Computed values

Al₃AsP₂ [Imm2, No. 44] by HSE06@PBE => calculated bandgap 2.16 eV
Br₃Sb [R3̄, No. 148] by r2SCAN+rVV10 => cell volume per atom 35.4 A^3/atom; vs expt.: Br3Sb (P212121): volume = 34.39 Å³/atom (diffraction)
zinc-blende ClCu [F4̄3m, No. 216] by r2SCAN+rVV10 => highest piezoelectric coupling k² for thickness-longitudinal vibration 6.5 %, highest longitudinal piezoelectric charge constant 25.5 pC/N, e33,max 0.56 C m⁻², highest longitudinal piezoelectric g constant 318.9 mV m/N, hydrostatic piezoelectric coefficient dh 0.0 pC/N, largest shear piezoelectric strain constant 44.1 pC/N
ScZr3N4 [Pm-3m] by linear response in PBEsol => electron-phonon coupling constant 0.51
ordered Ta₀.₂₅Nb₀.₇₅P [C2, No. 5], -1.5% axial strain in the [100] direction by DFT-PBEsol => energy relative to the unstrained structure 4.374 meV per atom, stress along the uniaxial loading direction (positive for tension) -6.072 GPa
BiPb₂Tl [P4/mmm, No. 123] by r2SCAN+rVV10 => cell volume per atom 30.7 A^3/atom
WSSe [Cm], sheet, 2 layers by MACE-MPA-0+D3(BJ) (machine-learned potential) => cleavage energy 0.52 J m-2
KO₄RbW [Cmcm, No. 63] by r2SCAN, of the electrons alone, at long wavelengths => refractive index n 1.565, birefringence magnitude 0.009
Mn3SnH [Pm-3m] by DFT (r2SCAN) => largest atomic magnetic moment 3.18 μ_B, magnetization 0.00 T, absolute value of the spin polarization at EF 0.0 %, magnetic energy difference ΔE = E_other − EFM (lowest-energy other order) -91 meV per magnetic atom
Cs₂PdPt₂Se₄ [Fmmm, No. 69], (001) surface by r2SCAN+rVV10 => specific surface energy 0.16 J m-2
C₂HfSi [R3m, No. 160], +2% axial strain in the [0001] direction by HSE06@PBE => calculated direct gap Eg,dir 2.080 eV
Be₄MnV [F4̄3m, No. 216], spin polarisation off by DFT (r2SCAN) => crystal density 4.46 g/cc, atomization energy per atom 4.11 eV per atom, density of states at the Fermi energy 0.15 per eV per atom
Ga₂Se₄Sr [I422, No. 97] by r2SCAN+rVV10 => cell volume per atom 26.4 A^3/atom
ordered Ba₀.₅Sr₀.₅ [Pm3̄m, No. 221] by PET-OMAD-S (machine-learned potential) => bulk modulus B 10 GPa
zircon-type O₄SiZr by DFT (LDA) => GH 106.7 GPa, Young's modulus E in the Hill approximation 278.1 GPa, elastic stiffness constant C11 438.0 GPa, elastic stiffness constant C12 74.45 GPa, elastic stiffness constant C13 157.2 GPa; vs expt.: shear modulus = 108.92 GPa (zircon, single crystal, 298 K, Hill average from single-crystal elastic constants, ultrasonic pulse), Young's modulus = 195 GPa (zircon, ceramic, 298 K, monolithic, average of four samples, flexure load-deflection), C11 = 423.7 GPa (zircon, single crystal), C12 = 70.3 GPa (zircon, single crystal, nonmetamict), C13 = 154.2 GPa (zircon, single crystal, set ii of three)
B₂C₂Sm [P4/mbm, No. 127] by DFT (r2SCAN) => crystal density 6.06 g/cc, energy relative to competing phases -83 meV per atom, density of states at the Fermi energy 0.19 per eV per atom
BiF₃Lu₂O₃ [Cm, No. 8] by hybrid DFT (HSE06) => calculated minimum direct band gap 5.34 eV, crystal density 9.01 g/cc
C₃Hf₂Ta [P3̄m1, No. 164] by PET-OMAD-S (machine-learned potential) => bulk modulus B 255 GPa
AlGa₂NP₂ [Cm, No. 8] by DFT-PBEsol => direction-averaged hole mass mh (harmonic mean) 0.483 m_0, GH 59.83 GPa, Young's modulus E in the Hill approximation 150.9 GPa, Poisson's ratio (Voigt–Reuss–Hill average) 0.261, HV (empirical estimate) 9.035 GPa
NaAuSe [Pmma] by DFT (r2SCAN) => clamped-ion dielectric permittivity ε(∞) 5.69, minimum optical phonon frequency at q = 0 34 1/cm, highest Γ-point phonon frequency including LO–TO splitting 255 1/cm
AlGa₂P₂Sb [P3m1, No. 156] by PET-OMAD-S (machine-learned potential) => cell volume per atom 22.8 A^3/atom
BaCuSn₂ [Cmcm, No. 63] by DFT (r2SCAN) => net spin moment 0.00 μ_B/atom
CaPTl [P4/nmm, No. 129] by r2SCAN+rVV10 => E_f -0.76 eV per atom
Fe2P-type BaCl₂ by r2SCAN+rVV10 => E_f -3.03 eV per atom; vs expt.: BaCl2 (α, Pnma): formation enthalpy = -858.6 kJ/mol, or -2.966 eV/atom (298.15 K, solution calorimetry)